DFT results

compound, space group, case, theory, result, measured
zinc aluminum fluoride ZnAlF5, Immm, -, r²SCAN, calculated energy band gap 6.16 eV, -
α-PtO2, P-3m1, "sheet, 2 layers", PBE+D3(BJ), energy of cleavage 0.51 J/m2, -
BeN3Cl, P21/m, -, r2SCAN+rVV10, formation energy per atom -0.45 eV per atom, -
titanium iron cobalt germanide TiFeCoGe, R-3m, -, r²SCAN, maximum on-site magnetic moment 1.37 μ_B; net magnetization 0.00 T; Fermi-level spin polarization magnitude 0.0 %; ferromagnetic stabilization energy relative to the lowest competing magnetic order -24 meV per magnetic atom, -
rock-salt LiCl, -, at 5 GPa, r2SCAN+D3(BJ), V/N 14.7 Å^3/atom, LiCl (Fm-3m) at ambient pressure: volume = 17.00 Å³/atom (diffraction)
RbBO2, Fd-3m, -, GGA-PBEsol, formation energy per atom -2.05 eV per atom, RbBO2 (R-3c): formation enthalpy = -971 kJ/mol (298 K)
CaLi2SbH, P4/mmm, -, r²SCAN, m_e* 0.62 m_0, -
Ga3Al3NAs5, Pmm2, -0.8% biaxial strain in the (001) plane, GGA-PBE, m_h* (harmonic average over directions) 0.142 m_0; energy relative to the unstrained structure 1.033 meV per atom; mean in-plane stress (negative in compression) -0.971 GPa, -
GaInPAs, R3m, "+1% biaxial strain in the (0001) plane, other dimensions held", HSE06, calculated E_g^dir 0.643 eV, -
potassium copper selenide KCu2Se2, I4/mmm, -, optB88-vdW, density of states N(E) averaged over approximately E_F ± 0.2 eV 0.499 states/eV per atom, -
strontium lanthanum copper hydride SrLaCuH6, Cm, -, r2SCANh, calculated energy band gap 0.85 eV, -
intermetallic PtCu3, Pm-3m, -, revPBE, density of states N(E) averaged over approximately E_F ± 0.4 eV 0.410 states/eV per atom, -
Sr2MoO5, C2/m, -, GGA-PBE, mass per unit volume 4.02 g cm⁻³; decomposition energy (negative if stable) 29 meV per atom; energy of cohesion 5.73 eV per atom, -
lithium carbide LiC, Immm, at 4 GPa, GGA-PBEsol, V/N 10.7 Å^3/atom, LiC (Immm) at ambient pressure: volume = 11.99 Å³/atom (diffraction)
strontium copper ruthenium oxide Sr3CuRu2O9, C2/c, -, HSE06, V/N 12.1 Å^3/atom, -
calcium niobium oxide CaNbO3, Imma, -, "r2SCAN, for the best-conducting or the mean polarisation", lowest plasmon energy for the electric field along the most conductive direction or averaged over directions 2.22 eV, -